Calculated properties

With r²SCAN, we obtain for CuPdO2 [No. 47] a total magnetic moment per atom of 0.0 Bohr magnetons per atom.
Calculations on Sc4PdGa [No. 8] with r²SCAN yield a gallium 4p occupation number per atom of 2.8 and an occupied Ga 4p band center relative to the Fermi level of -2.03 eV.
Calculations on CoNi3Ga4Ge4 [No. 121] (uniaxial [110] strain of -2.4%) with HSE yield a V/N of 14 Å³ per atom.
With r²SCAN, we obtain for Cu2Au2Sn [No. 127] a CIE L* of 87, a CIE a* of 1, a CIELAB b* of 6 and a C* of 6.
With SCAN+rVV10, we obtain for MnMgGe [No. 107] a V/N of 16 Å³ per atom. Measurements on MnMgGe (P4/nmm) find a volume of 17.14 Å³/atom (diffraction).
Calculations on CsKPo2 [No. 187] with r²SCAN+rVV10 yield a conduction-band effective mass parallel to the ab plane of 1.4 m_0 and an electron effective mass along the c axis of 0.082 m_0.
Calculations on Na2W2O7 [No. 36] with r²SCAN yield an αe of 5.03, a polaron binding energy for electrons of 335 meV and a mean LO phonon frequency ωLO of 65 meV.
With r²SCAN, we obtain for BiTeF [No. 166] a min. optical phonon freq. at Γ (imag. as negative) of -123.5 1/cm.
Calculations on CaC2 [No. 12] with r²SCAN yield a Bader partial charge averaged over Ca sites of 1.58 e and a Bader partial charge averaged over C sites of -0.79 e.
Calculations on CsAgI2 [No. 129] with r²SCAN (remark: doubtful: two programs disagree under PBEsol) yield an electron effective mass of 0.42 m_0.
Calculations on Ca3Zn4 [No. 71] with r²SCAN yield a modulus of rigidity of 13.5 GPa, a Young's modulus (Y) of 36.0 GPa, a Poisson ratio (ν) of 0.34, a ρ_calc of 3.73 g/cc, a bulk modulus (K) of 34.5 GPa and a universal anisotropy factor AU of 2.4.
Calculations on NpPuO6Br2 [No. 12] with r²SCAN+U yield a plasma energy ħω_p of 2.52 eV, a root-mean-square Fermi velocity of 3.72 ×10⁵ m/s, a ρλ of 71.8 ×10⁻¹⁶ Ω m², a smallest principal plasma frequency of 0.07 eV, a Drude plasma energy (maximum over directions) of 4.36 eV and a resistivity × MFP along the best axis of 24.1 ×10⁻¹⁶ Ω m².
With r²SCAN, we obtain for Y3Cu2Au [P4/mmm] a ρλ figure of merit along the worst transport axis of 15.2 ×10⁻¹⁶ Ω m².
With r²SCAN+U, we obtain for Ni3TeO6 [R3] (at 300 K) a 50% thermal conductivity accumulation frequency of 77 1/cm and a 90% thermal conductivity accumulation frequency of 150 1/cm.
With HSE, we obtain for PdNi2AgSn2 [No. 65] (+1.6% (100) biaxial strain) a V/N of 18 Å³ per atom.
Calculations on Sc2Zn5Al [Amm2] with r²SCAN yield an rms Fermi velocity of 0.55 ×10⁶ m/s, a logarithmic moment ωln of the Eliashberg function of 15 meV, an Allen–Dynes root-mean-square phonon frequency ω2 of 20 meV, a λ⟨ω²⟩ of 160 meV², a λ-weighted median phonon energy of 15 meV and a maximum phonon energy of 40 meV.
Calculations on N-site O (O(N)) in C9H7AgN2 [No. 4] (crystallographic site 2a located at 0.02, 0.51, 0.29) with r²SCAN+rVV10 with HSE06 band edges yield an unpaired-spin count for q = +1 of 0.00, an unpaired-spin count for q = 0 of 1 and an unpaired-spin count for q = -1 of 0.00.
With r²SCAN, we obtain for RhPTe [Pbca] an avg. on-site spring constant k of Rh of 242 N/m, an avg. on-site spring constant k of P of 205 N/m and an avg. on-site spring constant k of Te of 190 N/m.
Calculations on Y6NbO12 [R-3] with r²SCAN yield a pressure coefficient of the band gap dE_g/dP of 2.9 meV/GPa, a calculated dE_g/d ln V of -0.47 eV, a calculated logarithmic volume derivative of the minimum direct bandgap of -0.28 eV, a volume scaling exponent of the magnetic moment of 0.15 and a bulk modulus (K) of 162 GPa.
Calculations on BiGaIr2S6 [No. 11] with r²SCAN yield a C44 of 40.8 GPa, a C55 of 20.2 GPa, a C66 of 36.9 GPa, a C15 of -1.1 GPa, a C25 of -5.0 GPa and a C35 of -15.3 GPa.
Calculations on Ni2AlGe3 [No. 20] with r²SCAN yield a modulus of rigidity of 83 GPa and a Young's modulus (Y) of 206 GPa.
With r²SCAN, we obtain for Sc-site Si (Si(Sc)) in amorphous O0.6Sc0.4 (site-averaged, EF at the VBM, chemical potentials referenced to elemental Si and hcp Sc) (remark: the same calculation in HSE06 failed its lab check; a learned potential made the glass) a formation energy in charge state +1 of -0.04 eV, a formation energy in charge state 0 of 3.96 eV and a formation energy in charge state -1 of 7.74 eV.
With r²SCAN, we obtain for CaScAl [No. 194] a calculated Eg of 0.0 eV.
Calculations on PbAm2Si2S8 [No. 9] with r²SCAN yield an E above hull of 0.0 meV atom⁻¹, a cohesive energy Ec of 4.35 eV atom⁻¹, a ρ_calc of 5.39 g/cc and a SOC-corrected formation energy of -1.241 eV atom⁻¹.